HSE (33% exact exchange) defect energies in mass action predicts that AlSb:Ge (12% AlAs, [Ge] = 10^19.3 cm⁻³, growth temperature 800 °C, anion share 0) has a log₁₀(p/cm⁻³) of 18.82, a log10 of the solubility limit in cm⁻³ of 19.64 and a μ − μ_sat of -0.188 eV.

self-consistent phonons (a learned potential corrected by r2SCAN, on DFT's structure as the potential relaxed it when warm) predicts that CuInSi4As4 [P1] (temperature: 300) has a lowest static mode wavenumber in the superlattice at room temperature from SCPH using an r2SCAN-corrected machine-learned force field of 43 cm-1, a lowest static phonon frequency among unit-cell-doubling modes at room temperature from SCPH using an r²SCAN-corrected interatomic potential of 57 cm-1, a lowest static optical phonon frequency at Γ (SCPH, r²SCAN-corrected potential, 300 K) of 79 cm-1, a lowest optical phonon frequency at q = 0 in the static limit, if the mode is polar, at room temperature from SCPH with a machine-learned potential corrected to r2SCAN of 79 cm-1, a degree of anharmonicity at room temperature (SCPH, machine-learned potential corrected to r2SCAN) of 0.19 and a V(300 K) from SCPH with an ML potential corrected to r²SCAN of 21.96 Å3/atom.

r2SCAN+U gives tetragonal MnCrAsO6 [#102] a maximum local magnetic moment of 2.50 Bohr magnetons, a Js of 0.00 T and an energy change from FM to the most stable non-FM ordering of -28 meV per magnetic atom.

GGA-PBEsol predicts that tetragonal Hf2ZrNbO8 [#115] (+0.5% equibiaxial strain in (110)) (remark: doubtful) has a DOS within ~0.4 eV of EF of 0.259 states/eV per atom.

Experimentally, SnWO4 (β, cubic, P213) has a band gap of 2.6 eV. r²SCAN predicts that monoclinic SnWO4 (tin(II) tungstate) [#9] has a computed VBM–CBM gap of 2.69 eV.

r²SCAN gives monoclinic AcCuSe2 [#14] a D_calc of 7.41 g/cm^3, an energy above the convex hull of competing phases of 14 meV per atom and a cohesive energy of the solid of 4.66 eV atom⁻¹.

PBE+D3(BJ) predicts that a two-dimensional structure of rhombohedral Sc2Te3 (scandium sesquitelluride) [#166] (2-layer stack) has a cleaving energy of 0.45 J m-2.

PET-OMat-S (machine-learned potential) gives rock-salt yttrium monosulphide (uniaxial strain ε = -1% along [110]) a min. optical phonon freq. at Γ (imag. as negative) of 280.6 cm-1.

r²SCAN gives monoclinic NaTiO(PO4) [#14] a D_calc of 3.35 g/cm^3, an energy above the convex hull of competing phases of -17 meV per atom and a cohesive energy of the solid of 5.73 eV atom⁻¹.

When MgAl2O4 (Fd-3m) is measured, the static permittivity is 8.2 (spinel, ceramic, at 1 MHz). r²SCAN predicts that normal spinel magnesium aluminium oxide has a static relative permittivity of 7.9.

GGA-PBE predicts that rhombohedral InAlPAs(11-20) surface [#160] (12.4 Å thick film) has a computed VBM–CBM gap of 1.08 eV.

GGA-PBEsol predicts that trigonal InAl2Sb3 [#156] has a computed VBM–CBM gap of 0.66 eV.

In experiments on NaZnSb (P4/nmm), the volume is 24.61 Å³/atom (diffraction). PET-OMAD-S (machine-learned potential) predicts that tetragonal NaZnSb (sodium zinc antimonide) [#129] has a mean atomic volume of 23.8 Å3/atom.

As measured, NaNbO3 (orthorhombic, Pbcm) has a density of 4.55 g/cm³. GGA-PBE gives ilmenite-type sodium metaniobate a D_calc of 4.10 g/cm^3, an energy above the convex hull of competing phases of -64 meV per atom and a cohesive energy of the solid of 6.01 eV atom⁻¹.

GGA-PBE gives the (101) surface of CrIr [Pmma] (no spin) a surface energy per unit area of 2.84 J m-2.

r2SCAN+U gives monoclinic Ca2HfMoO6 [#14] a formation energy of -3.19 eV atom⁻¹.